First-principles data

| Formula | Space group | System | experiment | Theory | Remark | Result |
|---|---|---|---|---|---|---|
| TiMnAs2 | P-3m1, trigonal | - | - | DFT-r2SCAN | - | volume 17.4 Å³ per atom |
| GeSb2Se4 | R3m, rhombohedral | 2D sheet, 2-layer slab | - | DFT (LDA) | - | cleaving energy 0.37 J/m2 |
| CuI | Cmcm, orthorhombic | - | - | an optimally tuned hybrid (PBE-based, with a spin-orbit correction) | - | excess of the minimum direct energy gap over E_g as predicted by the optimally tuned hybrid 0.00 eV |
| LaCl2 | I4/mmm | - | - | DFT-r2SCAN | - | formation energy per atom -2.44 eV per atom |
| Zr2CS2 | P-3m1 | - | - | DFT-r2SCAN | - | volume 19.2 Å³ per atom |
| CaPb2Cl6 | P-62m, hexagonal | - | - | DFT-HSE06 | - | calculated E_g 3.86 eV |
| rocksalt CdSe | - | - | CdSe (P63mc): volume = 28.05 Å³/atom (diffraction) | DFT-PBEsol | - | volume 22.4 Å³ per atom |
| B1 SrS | - | - | - | DFT-PBEsol | - | modulus of rigidity (Hill average) 34.65 GPa; E_Hill 85.45 GPa; second-order elastic constant C11 122.9 GPa; second-order elastic constant C12 18.55 GPa; second-order elastic constant C44 26.20 GPa; maximum phonon frequency at Γ (simulation cell) 217.4 1/cm |
| TaW2Mo3 | Pm, monoclinic | ε_[100] = +1.5%, uniaxial | - | PET-MAD-S 1.6 (machine-learned potential) | - | strain energy per atom 2.686 meV atom⁻¹; applied uniaxial stress (σ > 0 for tension) 3.468 GPa |
| Pd2CuAu | P3m1, trigonal | - | - | DFT-PBEsol | - | ρ × λ (directional average) 8.685 10⁻¹⁶ Ω m²; in-plane ρ_0 × λ (⊥ c) 7.184 10⁻¹⁶ Ω m²; bulk resistivity × MFP, c direction 14.92 10⁻¹⁶ Ω m²; ν (Hill average) 0.367; longitudinal acoustic velocity (polycrystalline average) 4.376 km/s; aggregate shear-wave velocity V_S 2.006 km/s |
| CaCu5-type YCu5 | - | - | - | DFT-PBEsol | - | basal-plane resistivity due to electron-phonon scattering at 300 K 14.24 μΩ-cm; c-axis resistivity due to electron-phonon scattering at 300 K 6.326 μΩ-cm; EPC constant λ 0.246; electron mean free path at 300 K 10.09 nm |
| half-Heusler MgPdSb | - | - | - | r2SCAN+rVV10 | - | net spin moment 0.00 μB per atom |
| GaBAsSb | R3m, rhombohedral | +2.4% biaxial strain parallel to (0001) | - | DFT-r2SCAN | - | volume 21.4 Å³ per atom |
| InAs | - | slab model of the (110) surface, ≈9 Å thick, As → Sb substitution at the outermost As sites | - | HSEsol | - | calculated smallest direct gap 1.262 eV |
| CoMnO2(OH)2 | Fdd2, orthorhombic | - | - | r2SCAN+U | - | calculated E_g 1.17 eV |
| Ga2AlN3 | P3m1, trigonal | +2% biaxial strain parallel to (0001) | - | PET-OMAD-S (machine-learned potential) | - | mean phonon thermal conductivity κ_ph at a temperature of 300 K 96.95 W m⁻¹ K⁻¹; 300 K lattice thermal conductivity (LTC) transverse to the c axis 107.3 W m⁻¹ K⁻¹; κ_ph ∥ c at 300 K 76.28 W m⁻¹ K⁻¹; mean phonon thermal conductivity κ_ph at 300 K, excluding phonon-isotope scattering 105.0 W m⁻¹ K⁻¹ |
| VOF | Pmn21, orthorhombic | - | - | r2SCANh | - | max. atomic moment 1.51 μB; magnetisation μ_0M 0.71 T; E(lowest non-FM order) − E(FM) 3 meV per magnetic atom |
| MgCdZnO3 | P21, monoclinic | +3% biaxial strain parallel to (001) | - | DFT-PBEsol | doubtful: it relaxed to a cell whose proportions differ from the given one's by over 8% | m_h* (harmonic average over directions) 1.503 m₀; strain energy per atom 6.281 meV atom⁻¹; direction-averaged in-plane stress σ_ip (positive for tension) 1.964 GPa |
| CaSnN2 | R-3m, rhombohedral | - | - | DFT-r2SCAN | - | mass density 5.94 g/cc; energy relative to the most stable decomposition products -85 meV atom⁻¹; cohesion energy 4.33 eV per atom |
| CsNbO2F2 | Amm2 | - | - | r2SCAN+rVV10 | - | dn_avg/dP 13.80 10⁻³ per GPa; stress-optical constant C_max 106.9 per TPa; max. AOFM for longitudinal acoustic waves 22.41 10⁻¹⁵ s³/kg; Brillouin figure (n⁷p²/ρv)_max 1056.6 10⁻⁹ m² s/kg |
| TlBiPo2 | P63/mmc, hexagonal | - | - | r2SCAN+rVV10 | - | calculated E_g 0.36 eV |
| Zn2PBr | - | sheet, two layers, parallel, Br over Br | - | PBE+D3(BJ) | - | adhesion energy between the two layers 0.283 J/m2 |
| Lu2ScBi3 | P63/mcm, hexagonal | - | - | DFT-r2SCAN | - | net spin moment 0.00 μB per atom |
| Sr3WO6 | Fm-3m, cubic | - | - | DFT-r2SCAN | - | mass density 5.87 g/cc; energy relative to the most stable decomposition products 145 meV atom⁻¹; cohesion energy 5.89 eV per atom |